Calculations on Na$_{3}$CrO$_{4}$ (space group I$\bar{4}$2m, tetragonal) with r2SCAN yield a maximum site-projected spin moment of 0.957 μ_B.

With r2SCAN, we obtain for KYSiS$_{4}$ (space group P2$_{1}$, monoclinic) (300 K) a heat-carrier mean free path (median) of 14 nm, a median v$_{g}$ of heat-carrying phonons of 2.4 km/s and a median phonon scattering time for heat-carrying modes of 5.0 ps.

Calculations on SbXeF$_{7}$ (space group P2$_{1}$/c, monoclinic) with r²SCAN+rVV10 yield a hole effective mass along the b axis of 17 m_e and a hole band mass in a direction inclined at 14° to [100] of 22 m_e.

With r2SCAN, we obtain for Nb$_{3}$Co$_{4}$Ga$_{2}$ (space group P$\bar{3}$m1, trigonal) a ⟨ε$_{2}$^inter⟩ (800–2500 nm) of 29.

Calculations on Ta8NiC4S8 (space group R-3m) with PBEsol yield a density of states N(E) averaged over approximately E$_{F}$ ± 0.4 eV of 0.339 states/eV per atom, a spin polarisation near the Fermi level of -6.62 % and a maximum site-projected spin moment of 0.451 μ_B.

With r²SCAN+SOC, we obtain for holes in Ag2CdSnSeS3 (space group Cm) (remark: The undoped crystal's own electrons and holes change the coefficient by 10 μV/K or more up to 10¹⁸ per cm³ at 600 K and up to 10¹⁹ at 900 K, and the second set's often at heavier doping and lower temperature too. Those values, of which some even have their sign reversed, hang on the gap, and on giving electrons and holes the same relaxation time. r2SCAN usually makes a gap too narrow. HSE06 gives these bands a gap of 1.14 eV) a maximum PF/τ at 300 K of 16 ×10¹⁰ W/(m K² s), a maximum PF/τ at 600 K of 41 ×10¹⁰ W/(m K² s) and a maximum PF/τ at 900 K of 61 ×10¹⁰ W/(m K² s).

Calculations on Cu$_{2}$MgSiSe$_{2}$S$_{2}$ (space group Pmn2$_{1}$, orthorhombic) with r2SCAN yield a bulk modulus B$_{0}$ of 72 GPa.

Calculations on ThSe2Cl2 (space group C2/m) with rVV10 (remark: without LO-TO splitting) yield an ω$_{max}$(Γ) of 264 cm⁻¹.

Calculations on RhPdB (space group Fdd2, orthorhombic) with r2SCAN yield an interband imaginary permittivity ε″ at 3 eV of 12 and an interband imaginary permittivity ε″ at 5 eV of 9.4.

With r2SCAN, we obtain for SrN (space group C2/m) a cell volume per atom of 21.4 Å³/atom.

With r2SCAN, we obtain for Cs$_{2}$KMn(CN)$_{6}$ (space group P2$_{1}$/c, monoclinic) an average on-site IFC (Cs) of 21 N/m, an average on-site IFC (K) of 41 N/m, an average on-site IFC (Mn) of 434 N/m, an average on-site IFC (C) of 683 N/m and an average on-site IFC (N) of 607 N/m.

Calculations on chromium incorporated on the aluminum sublattice in Sr$_{5}$CaAl$_{2}$O$_{8}$F$_{2}$ (space group Fmm2, orthorhombic) with r²SCAN with HSE06 band edges yield an E$_{ZPL}$ (hole capture, initial charge 0) of 3.27 eV, a d$_{FC}$ (hole capture, initial charge state 0) of 1.44 eV, an average vibrational quantum for hole capture by a center of charge 0 of 69 meV, a lower bound on the electron–phonon coupling strength (Huang–Rhys S) for hole capture at defect charge 0 of 20.9, a classical NMP hole-capture barrier (initial charge state 0) of 0.58 eV and a luminescence band maximum for radiative capture of a hole by the defect with charge 0 of 1.82 eV.

With r2SCAN, we obtain for a Sr$_{2}$RuNbO$_{6}$(110) slab (space group P2$_{1}$/c, monoclinic) an E$_{surf}$ of 1.32 J/m^2.

With HSE06+SOC, we obtain for Hf$_{2}$TiNi$_{2}$Pd$_{2}$As$_{4}$ (space group Pm, monoclinic) a thermoelectric power of the undoped crystal at 300 K with density-of-states scattering of -1 μV K⁻¹, a thermoelectric power of the undoped crystal at 600 K with density-of-states scattering of -4 μV K⁻¹ and a thermoelectric power of the undoped crystal at 900 K with density-of-states scattering of -2 μV K⁻¹.

With r2SCAN, we obtain for BaTa$_{2}$O$_{6}$ (space group P$\bar{3}$1m, trigonal) (under biaxial strain of -0.8% in the (0001) plane) a wavenumber of the lowest-lying optical phonon at the Brillouin zone centre (negative if imaginary) of 28.97 cm⁻¹, an average κ$_{L}$ at 300 K of 3.778 W/(m·K), a 300 K lattice thermal conductivity (LTC) transverse to the c axis of 4.558 W/(m·K), a c-axis phonon thermal conductivity κ$_{ph}$ at T = 300 K of 2.218 W/(m·K) and an isotropic average of the lattice thermal conductivity tensor at 300 K in the absence of isotopic disorder of 3.782 W/(m·K).

Calculations on a SbTe$_{2}$(10$\bar{1}$1) slab (space group P$\bar{3}$m1, trigonal) with r²SCAN+rVV10 (remark: perhaps lowered by a distortion) yield an E$_{surf}$ of 0.25 J/m^2.

Calculations on TaNbCrMn (space group P4mm, tetragonal) with r2SCAN yield a Ta 5d partial density of states at the Fermi level per eV per Ta atom of 0.24, a Nb 4d partial density of states at the Fermi level per eV per Nb atom of 0.25, a Cr 3d partial density of states at the Fermi level per eV per Cr atom of 0.63 and a Mn 3d partial density of states at the Fermi level per eV per Mn atom of 0.39.

Calculations on CaCr$_{2}$Se$_{4}$ (space group P2/m, monoclinic) (600 K) with r2SCAN yield a third-order anharmonic force in classically sampled thermal configurations as a percent of the harmonic force of 24, a percentage of the inverse lifetime of heat-carrying phonons due to four-phonon collisions of 11 and a percentage of κ$_{lat}$ carried by phonon coherences of 6.

Calculations on ordered Mg$_{0.25}$Zn$_{0.75}$O (space group P$\bar{4}$m2, tetragonal) (under biaxial strain of +2% in the (001) plane) with r2SCAN yield a calculated band gap of 1.67 eV. In the lab, Mg0.25Zn0.75O (alloy, P63mc) shows a band gap of 3.83 eV (film, optical absorption).

With r²SCAN with HSE06 band edges, we obtain for V on La's site in La4Si2O7S3 (space group I41/amd) (site 16h at 0 0.01 0.34) (remark: further charges may be stable) a charge-state transition level (3-/-) referenced to the VBM of 3.62 eV and a charge-state transition level (3-/-) under the CBM of 0.12 eV.

With r²SCAN+rVV10 shifted to the HSE06 gap, we obtain for C$_{13}$H$_{11}$Cl$_{2}$NO$_{4}$ (space group P$\bar{1}$, triclinic) a long-wavelength refractive index of 1.84, an optical dielectric constant of 3.40, a 589 nm refractive index of 1.97, a Δn (long-wavelength limit) of 0.489, a birefringence Δn at 589 nm of 0.665 and an optical absorption edge at 1 μm⁻¹ (direct transitions only) of 2.38 eV.

Calculations on Ag$_{2}$CdSiTe$_{3}$Se (space group Cm, monoclinic) with r²SCAN+rVV10 yield a C$_{11}$ of 68.4 GPa, a C$_{12}$ of 30.4 GPa, a C$_{13}$ of 40.1 GPa, a C$_{22}$ of 72.8 GPa, a C$_{23}$ of 40.8 GPa and a C$_{33}$ of 56.5 GPa.

With r²SCAN shifted to the HSE06 gap, we obtain for MgAu$_{2}$(SO$_{4}$)$_{4}$ (space group Fdd2, orthorhombic) a long-wavelength refractive index of 1.85, an optical dielectric constant of 3.41, a 589 nm refractive index of 1.92, a Δn (long-wavelength limit) of 0.273, a birefringence Δn at 589 nm of 0.347 and a constringence of 14.

With HSE06, we obtain for a Mg$_{2}$HgZnS$_{4}$(001) slab (space group I$\bar{4}$2m, tetragonal) (terminated by a half layer of HgZn over 2 S, from the bulk band edges) a surface ionisation energy of 6.94 eV.

With r2SCAN, we obtain for stannite Cu$_{2}$CdGeS$_{4}$ an electron density-of-states effective mass of 0.15 m_e, a N$_{C}$ (300 K) of 1.4e+18 cm^-3, a ΔE to next CB of 1.40 eV, a m$_{h}$ of 0.88 m_e, a density of states effective mass of holes of 2.2 m_e and an effective DOS N$_{v}$ (T = 300 K) of 8.1e+19 cm^-3.

Calculations on Fm-3m Cu(111) on P63/mmc BN(0001), fit 2 with r²SCAN+rVV10 (remark: this method failed a lab check: work of separation) yield an interfacial work of separation of 0.469 J/m^2.

Calculations on tetragonal WO3 (space group P4/ncc) with PBEsol yield a cell volume per atom of 13.6 Å³/atom. Experiment gives it a volume of 13.74 Å³/atom (diffraction).

Calculations on a-C$_{78}$H$_{22}$ (at.%, ρ = 2.332 g/cm³) with r²SCAN+rVV10 (remark: a learned potential made the glass; this method failed its lab check; its conductivities tend to be low) yield a thermal conductivity (Allen-Feldman, 100 K) of 0.409 W/(m·K), a thermal conductivity (Allen-Feldman, 150 K) of 0.732 W/(m·K), a thermal conductivity (Allen-Feldman, 200 K) of 1.04 W/(m·K), a thermal conductivity (Allen-Feldman, 250 K) of 1.32 W/(m·K), a thermal conductivity (Allen-Feldman, 400 K) of 1.91 W/(m·K) and a thermal conductivity (Allen-Feldman, 500 K) of 2.15 W/(m·K).

With G0W0@r²SCAN+U, we obtain for LiNi$_{3}$O$_{4}$ (space group C2/m, monoclinic) (start: r²SCAN+U) a CBM exchange splitting (G0W0, r²SCAN+U starting point) of 1.45 eV and a quasiparticle spin splitting of the VB edge in r²SCAN+U-based G_0W_0 of 0.47 eV.

Calculations on NaCaBiCl$_{6}$ (space group P$\bar{3}$1c, trigonal) with r²SCAN+rVV10 yield a hole effective mass m$_{h}$* in the (001) plane of 8.5 m_e and a c-axis hole effective mass of 25 m_e.

With r²SCAN on a learned potential's paths, we obtain for O migration by the vacancy mechanism in Sr2PdZrO6 (space group P21/c) (charge: -2, path: the easiest) a diffusion barrier of 0.99 eV.

Calculations on the In(101) (I4/mmm)/LaCd(100) (Pm$\bar{3}$m) interface with r²SCAN+rVV10 yield an interfacial work of separation of 2.00 J/m^2, a smallest cross-interface atomic separation of 3.25 Å and a contact potential of 1.20 eV.